Computed values

Formula, Space group, Functional, Result, experimental value
Br6In2Th, "C2/c, monoclinic", r2SCAN+rVV10, C46 -2.6 GPa, -
skutterudite RhSb3, -, r2SCAN+rVV10, elastic constant C33 200 GPa; elastic constant C44 53.1 GPa; elastic constant C66 53.1 GPa, -
KYbSiS4, P21, PBE+D3, a 6.361 angstrom; b-axis lattice constant 6.428 angstrom; c lattice constant 8.526 angstrom; unit-cell angle β 108.45 degrees, "a = 6.316, b = 6.557, c = 8.571 Å (single crystal, 298 K, single-crystal X-ray diffraction, on the paper's own axes)"
BaCl6Ru, "C2/c, monoclinic", r2SCAN+rVV10, effective mass of electrons along the crystallographic b axis 23 m_0; effective electron mass along a* 26 m_0; c-axis electron effective mass 26 m_0, -